Calculated properties

With r2SCAN+rVV10, we obtain for CsRbSnCl4 (space group I4mm, #107) a calculated E_gap of 1.7 eV.
Calculations on Ti3Cu2 (space group I4/mmm, #139) (at 8 GPa) with HSE06 yield a calculated E_gap of 0.0 eV.
With PBEsol, we obtain for a (100) slab of GaTaO4 (space group Pna21, #33) (film 8.4 angstroms in thickness) a calculated E_gap of 2.5 eV. When bulk GaTaO4 (P2/c) is measured, the band gap is 4.61 eV (powder, diffuse reflectance).
With TASK, we obtain for baddeleyite-type LuOF a calculated E_gap of 7.3 eV.
With G0W0 with spin-orbit coupling, we obtain for MgGeN2 (space group I-42d, #122) a calculated E_gap of 4.4 eV. Measurements on MgGeN2 (Pna21) find a band gap of 4.28 eV (film, optical transmittance).
With GW (G₀W₀@HSE06), we obtain for ordered InTe0.5Se0.5 (space group P3m1, #156) a calculated E_gap of 1.1 eV.
Calculations on CeUCu2As2O2 (space group P4mm, #99) with HSE06 yield a calculated E_gap of 0.0 eV.
Calculations on KLiCa2Cl6 (space group R3, #146) with HSE06 yield a calculated E_gap of 7.0 eV.
With r2SCAN, we obtain for PbB2Se2S2 (space group C2, #5) a calculated E_gap of 2.4 eV.
With HSE06, we obtain for CaWSe4 (space group I41/a) a calculated E_gap of 0.9 eV.
With HSE06, we obtain for KYP2O7 (space group P21/c, #14) a calculated E_gap of 6.9 eV.
Calculations on Zn4OTe3 (space group P-43m, #215) with HSE06 (remark: doubtful) yield a calculated E_gap of 0.3 eV.
With r2SCAN, we obtain for U3Pt3Sb4 (space group I-43d, #220) a calculated E_gap of 0.2 eV.
Calculations on Hf2TiN (space group P63/mmc) with r2SCAN+rVV10 yield a calculated E_gap of 0.0 eV.
With HSE06, we obtain for LiAlTe2 (space group Pna21, #33) a calculated E_gap of 3.1 eV.
Calculations on Sr3ScP3 (space group P21/c) with HSE06 yield a calculated E_gap of 2.4 eV.
Calculations on Sr5MnFe4O10 (space group Fmmm) with r2SCAN+U yield a calculated E_gap of 0.5 eV.
With r2SCAN, we obtain for NaNiPuSe3 (space group Cmcm, #63) a calculated E_gap of 0.0 eV.
With r2SCAN, we obtain for LaCo2Ni3 (space group Pmma, #51) a calculated E_gap of 0.0 eV.
With HSE06, we obtain for Na2PdH4 (space group I4/mmm, #139) a calculated E_gap of 3.5 eV.
With MS2, we obtain for ordered Sn0.25Si0.25Ge0.5 (space group P-4m2, #115) (at 2 GPa) a calculated E_gap of 0.5 eV.
With HSE06, we obtain for SeOF2 (space group P21, #4) a calculated E_gap of 5.9 eV.
With r2SCAN, we obtain for In7N3Sb4 (space group R3, #146) (at 6 GPa) a calculated E_gap of 0.0 eV.
Calculations on FeCoSi (space group Pnma) (at 5 GPa) with PBEsol+DMFT yield a calculated E_gap of 0.0 eV.
Calculations on Mo2TiPtSe8 (space group P2/m, #10) (at 2 GPa) with rev-vdW-DF2 yield a calculated E_gap of 0.0 eV.
With HSE06, we obtain for CdCrSnS4 (space group Imma) a calculated E_gap of 0.0 eV.
Calculations on Cd7P10 (space group Fdd2, #43) with HSE06 yield a calculated E_gap of 1.8 eV.
Calculations on Zr6Ge2N (space group P-31m, #162) (+2% (11-20) biaxial strain) with r2SCAN yield a calculated E_gap of 0.0 eV.
With r2SCAN+rVV10, we obtain for C2H9ClFeN3O3S (space group P-1) a calculated E_gap of 1.8 eV.
Calculations on CdAtBr (space group P21/m, #11) with HSE06 yield a calculated E_gap of 2.4 eV.
With r2SCAN, we obtain for Ta6InSb (space group Pm-3) a calculated E_gap of 0.0 eV.
Calculations on Ca3MgGa6O12(O2) (space group R3m, #160) with HSE06 yield a calculated E_gap of 4.3 eV.